Calculated properties

r²SCAN run on hexagonal BaO3Pd in P63cm, at 600 K finished: grain-interior phonon thermal conductivity parallel to a at 100 nm grain size = 1.1 W/(m K), b-axis lattice thermal conductivity of a single 100 nm grain = 1.1 W/(m K), κ_L along c in a single 100 nm grain = 12 W/(m K)
r²SCAN run on monoclinic BaH6Zn2 in C2/m finished: hole effective mass along the b axis = 0.45 m0, hole effective mass m_h* at 14° from the (100) normal = 0.85 m0, hole band mass in a direction inclined at 14° to [001] = 2.5 m0
r²SCAN run on orthorhombic Ca2S4Th in Cmmm finished: maximum first-shell bond length around thorium = 2.783 Å
r²SCAN+rVV10 and r²SCAN run on Sr(OH)2·H2O in Pmc21 (remark: signs depend on the cell's orientation) finished: d15 coefficient = -2.7 pC/N, d24 coefficient = -16.0 pC/N, d31 coefficient = -0.2 pC/N, d32 coefficient = -3.7 pC/N, d33 coefficient = 4.9 pC/N
HSE06 run on K2PrBr5 in Pnma (remark: 4f levels left out) finished: calculated VBM–CBM gap = 5.1 eV
r²SCAN run on ZrRhPt in P63/mmc finished: N_4d(E_F) of Zr in states/(eV·Zr atom) = 0.64, N_4d(E_F) of Rh in states/(eV·Rh atom) = 0.40, N_5d(E_F) of Pt in states/(eV·Pt atom) = 0.23
r²SCAN run on orthorhombic Ag2FS in Imma finished: (ρλ)_max (worst transport axis) = 56.5 ×10⁻¹⁶ Ω m²
r²SCAN+U+rVV10 run on orthorhombic TiOF (titanium(III) oxyfluoride) in Pmmn finished: electron effective mass along the b axis = 0.70 m0, m_e*[100] = 4.6 m0
HSEsol run on cubic CuInZr in F-43m finished: calculated VBM–CBM gap = 0.0 eV
HSE06 run on InGaZnO4 in P2/m, Li on Zn's site next to a vacancy of Ga, an ordered alloy (remark: Li_Zn–v_Ga(-3) can rearrange into a lower defect; Li_Zn–v_Ga can rearrange into a lower defect) finished: total magnetic moment in charge state -3 = 1 μ_B
r²SCAN+rVV10 with HSE06 band edges run on rhombohedral MgSeTeZn in R3m, Se on the Te site, in the growth that favours it most finished: defect formation energy at the valence band maximum (q = 0) = 0.12 eV
r²SCAN+rVV10 run on orthorhombic CsRhSe3U in Cmcm finished: N(E_F) with SOC = 0.37 per eV per atom
r²SCAN run on orthorhombic AgAu4Cu5 in Pmmm finished: N_3d(E_F) of Cu in states/(eV·Cu atom) = 0.095, N_4d(E_F) of Ag in states/(eV·Ag atom) = 0.053, N_5d(E_F) of Au in states/(eV·Au atom) = 0.092
HSE06 run on wolframite-type scandium niobate in P2/c finished: calculated VBM–CBM gap = 5.1 eV [expt.: optical gap 4.8 eV (from a fit with excitons, not a Tauc plot, at room temperature, by diffuse reflectance, on a powder)]
HSE06+SOC run on cubic AgF3Zn in Pm-3m, free carriers (electrons) finished: peak τ-scaled power factor σS²/τ at 300 K = 2.8 ×10¹⁰ W/(m K² s), peak τ-scaled power factor σS²/τ at 600 K = 7.9 ×10¹⁰ W/(m K² s), peak τ-scaled power factor σS²/τ at 900 K = 14 ×10¹⁰ W/(m K² s)
r²SCAN+U run on NiP4O11 in P21/c finished: formation energy relative to the convex hull = 0.0 meV atom⁻¹, crystallographic density D_x = 2.91 g/cc